DFT results

| compound | symmetry | case | observed | method | result |
|---|---|---|---|---|---|
| orthorhombic RbMnUSe₃ (rubidium manganese uranium selenide) | Cmcm, #63 | - | - | r²SCAN+rVV10 | unsigned quadrupole coupling constant (QCC) of Mn 33.9 MHz; max. NQR freq. (Mn) 10.1 MHz |
| Ti2Zn | Cmcm | - | - | r2SCAN meta-GGA | wavelength of the dip in reflectivity 630 nm; reflectance at the dip minimum 53 % |
| C10H10N6O | C2/c | - | - | r²SCAN+rVV10 | main component Vzz of the EFG tensor at O -13.8 ×10²¹ V/m²; η of the EFG at O 0.81; unsigned quadrupole coupling constant (QCC) of O 8.53 MHz; max. NQR freq. (O) 2.33 MHz |
| cubic PbZr₃O₄F₆ | Fm-3m, #225 | - | - | r²SCAN shifted to the HSE06 gap+SOC | direct optical absorption onset E_onset at 10 μm⁻¹ 5.09 eV; 589 nm absorption coefficient due to k-conserving transitions 0.00 per μm; theoretical maximum power conversion efficiency of a 0.5 μm thick solar cell from direct absorption 0.0 % |
| orthorhombic manganese silicon nitride | Pna2₁, #33 | - | - | r2SCAN meta-GGA | switching energy barrier ΔE (upper limit) 333 meV per atom; intrinsic coercive field Ec (upper bound) 64.5 MV/cm; E_nonpolar − E_polar 333 meV per atom |
| CaCr2O4 | Fd-3m | - | - | HSE06 hybrid DFT | calculated energy band gap 4.26 eV |
| MgZrNi2 | Fm-3m | +2.25% shear strain between [001] and [110] | - | vdW-DF2 | minimum optical phonon frequency ω_min at the Γ point (imaginary modes negative) 107.2 cm^-1 |
| tetragonal LuTiGe (lutetium titanium germanide) | P4/nmm, #129 | - | - | r2SCAN meta-GGA | ρλ along the worst axis 62.3 ×10⁻¹⁶ Ω m²; current spin polarization -7 % |
| monoclinic C₁₀H₁₀AuN₂O₂S₈ | P2₁/c, #14 | - | - | r²SCAN+rVV10 | calculated energy band gap 0.00 eV |
| anatase titanium dioxide | I4₁/amd, #141 | -3% biaxial strain parallel to (001) | unstrained TiO2 (I41/amd): volume = 11.35 Å³/atom (298 K, diffraction) | r2SCAN meta-GGA | volume per atom 11.3 Å³ per atom |
| cubic Sr₂FeSnO₆ (strontium iron tin oxide) | Fm-3m, #225 | - | - | r²SCAN+U | theoretical density 5.95 g/cc |
| Nb2W3 | I4/mmm | - | - | r2SCAN meta-GGA | elastic stiffness C11 438 GPa; elastic stiffness C12 168 GPa; elastic stiffness C13 169 GPa; elastic stiffness C33 425 GPa; elastic stiffness C44 81.6 GPa; elastic stiffness C66 82.2 GPa |
| hexagonal Sr-Au-In compound SrAu₆In₄ | P-6, #174 | - | - | r2SCAN meta-GGA | real relative permittivity (n² − k²) at 633 nm -15; imaginary dielectric function ε2(633 nm) 13 |
| tetragonal V-Fe-Ru compound V₄FeRu | P4/mmm, #123 | - | - | r2SCAN meta-GGA | incompressibility 182 GPa |
| monoclinic Cu₂ZnGeTeS₃ | Cm, #8 | temperature: 900, carriers: electrons, doping: 19 | - | AMSET, without screening, in r²SCAN with spin-orbit coupling | electron mobility at 900 K (AMSET) 52 cm2/V·s; n-type Seebeck coefficient S (10¹⁹ cm⁻³, 900 K, AMSET) -345 μV/K |
| tetragonal Sr₂Pd₄InSb₃ (strontium palladium indium antimonide) | P-4m2, #115 | 121Sb Mössbauer spectroscopy | - | r2SCAN meta-GGA | site-averaged isomer shift δIS (rel. to InSb) 1.11 mm/s |
| orthorhombic Rh-Pt compound Rh₄Pt | Immm, #71 | - | - | r2SCAN meta-GGA | reflectance at 450 nm 77 %; reflectance at 550 nm 81 %; reflectance at 633 nm 82 %; reflectance at 650 nm 82 % |
| monoclinic Rb₃ScCr₂Se₆ (rubidium scandium chromium selenide) | C2/m, #12 | - | - | r²SCAN+SOC | magnetocrystalline anisotropy constant 0.014 MJ/m³; magnetocrystalline anisotropy energy 0.013 meV per magnetic atom; spin-only magnetisation 0.23 T |
| hexagonal Ti-Sn compound Ti₅Sn | P-62m, #189 | - | - | r2SCAN meta-GGA | intraband plasma frequency 2.69 eV; root mean square (RMS) electron velocity on the Fermi surface 2.26 ×10⁵ m/s; interconnect figure of merit ρλ 16.6 ×10⁻¹⁶ Ω m²; minimum plasma frequency 2.12 eV; maximum plasma energy ħω_p 3.56 eV; figure of merit ρλ along the optimal transport axis 9.38 ×10⁻¹⁶ Ω m² |
| EuPb3 | Pm-3m | - | - | r2SCAN meta-GGA | europium 5d density of states at the Fermi energy per eV per europium atom 0.24; europium 4f density of states at the Fermi energy per eV per europium atom 0.13; lead 6s density of states at the Fermi energy per eV per lead atom 0.021; lead 6p density of states at the Fermi energy per eV per lead atom 0.20 |
| CaTa4O11 | P6322 | - | - | rev-vdW-DF2 | ΔHf -3.11 eV per atom |
| C12H8S4 | P-1 | - | - | r²SCAN+rVV10 | average phonon frequency of the C atoms 832 cm^-1; average phonon frequency of the H atoms 1655 cm^-1; average phonon frequency of the S atoms 281 cm^-1 |
| rhombohedral CsNa(BF₄)₂ | R-3, #148 | - | - | HSE06 hybrid DFT | calculated energy band gap 10.21 eV |
| MgIn2SnAs4 | I-42m | (101) surface, ending in half a plane of Mg over As, from the bulk band edges | - | HSE06 hybrid DFT | surface IP 5.16 eV |